Measured properties

[measured] VH8C4O8 (Aea2, Z = 4, 293 K, diffraction): unit-cell volume = 834.5 Å³
[measured] RbZn2P2HO8 (P-1, 28 atoms per cell, 298 K, diffraction): unit-cell volume = 417.9 Å³
[measured] C11H8NO4 (P-1, Z = 2, 293 K, diffraction): unit-cell volume = 474.3 Å³
[measured] TiAs (B_i, P63/mmc, Z = 4): unit-cell volume = 138.3 Å³
[measured] Ga3Gd5 (Cr5B3 type, I4/mcm, 32 atoms per cell): unit-cell volume = 845.8 Å³
[measured] CaZrSi2O7 (C2, 22 atoms per cell, diffraction): unit-cell volume = 272.3 Å³
[measured] C2H3O2N5 (P21/c, Z = 4, 200 K, diffraction): unit-cell volume = 514 Å³
[measured] Ni2P (hexagonal, P-62m, Z = 3): unit-cell volume = 100.2 Å³